{"formula": "zinc-blende AlAs", "sg": "F-43m", "measured": "Poisson's ratio = 0.3 (zincblende), longitudinal speed of sound = 5.7 km/s (approximate, derived from GaAs/AlAs superlattice line frequencies with elastic model, along growth axis, Raman folded acoustic phonons), Debye temperature = 416 K (single crystal)", "xc": "DFT-PBEsol", "ν (Hill average)": 0.270, "polycrystalline longitudinal sound velocity [km/s]": 5.817, "aggregate shear-wave velocity VS [km/s]": 3.267, "θD from elastic constants [K]": 381.1}
{"formula": "B1 NaF", "measured": "Poisson's ratio = 0.24, longitudinal speed of sound = 5.66 km/s (cubic, single crystal, 298 K), transverse speed of sound = 3.323 km/s (NaCl structure, polycrystal, derived from elastic constants and density, VRH average), Debye temperature = 492 K (NaCl structure, from elastic constants, near 0 K)", "xc": "DFT-PBE", "ν (Hill average)": 0.231, "polycrystalline longitudinal sound velocity [km/s]": 5.649, "aggregate shear-wave velocity VS [km/s]": 3.342, "θD from elastic constants [K]": 469.2}
{"formula": "cubic CaF₂", "case": "external pressure of 16 GPa", "measured": "CaF2 (Fm-3m) at ambient pressure: Debye temperature = 470 K (calorimetric, Debye fit near T = 0.3 theta); CaF2 (fluorite, Fm-3m) at ambient pressure: Poisson's ratio = 0.29, longitudinal speed of sound = 6.66 km/s (polycrystal), transverse speed of sound = 3.62 km/s (isotropic polycrystal average)", "xc": "DFT-PBE", "ν (Hill average)": 0.345, "polycrystalline longitudinal sound velocity [km/s]": 7.705, "aggregate shear-wave velocity VS [km/s]": 3.744, "θD from elastic constants [K]": 545.8}
{"formula": "zinc-blende CdTe", "sg": "F-43m", "measured": "Poisson's ratio = 0.41 (zincblende), longitudinal speed of sound = 3.4 km/s (zincblende, 300 K), transverse speed of sound = 1.7 km/s (zincblende, 300 K), Debye temperature = 163 K (sphalerite, 0 K)", "xc": "DFT-PBE", "ν (Hill average)": 0.329, "polycrystalline longitudinal sound velocity [km/s]": 3.122, "aggregate shear-wave velocity VS [km/s]": 1.578, "θD from elastic constants [K]": 159.6}
{"formula": "rock-salt NaBr", "sg": "Fm-3m", "measured": "Poisson's ratio = 0.26 (cubic, 293 K, polycrystal average from single-crystal data)", "xc": "LAK", "ν (Hill average)": 0.239}
{"formula": "rocksalt LiI", "measured": "Poisson's ratio = 0.262 (NaCl structure, polycrystal, 298 K, Voigt-Reuss-Hill average of single-crystal constants, from single-crystal elastic constants), longitudinal speed of sound = 2.85 km/s (298 K), transverse speed of sound = 1.608 km/s (isotropic speed), Debye temperature = 178 K (rocksalt, from elastic constants, low-temperature limit)", "xc": "DFT (LDA)", "ν (Hill average)": 0.229, "polycrystalline longitudinal sound velocity [km/s]": 3.275, "aggregate shear-wave velocity VS [km/s]": 1.942, "θD from elastic constants [K]": 220.6}
{"formula": "BaZrO3", "sg": "Pm-3m", "case": "on the lattice of BaMoO3", "measured": "unstrained BaZrO3 (Pm-3m): Poisson's ratio = 0.237 (polycrystal, 96% dense, 298 K), Debye temperature = 544 K (from elastic constants, ultrasonic pulse echo)", "xc": "DFT-PBE", "ν (Hill average)": 0.284, "polycrystalline longitudinal sound velocity [km/s]": 7.758, "aggregate shear-wave velocity VS [km/s]": 4.260, "θD from elastic constants [K]": 593.7}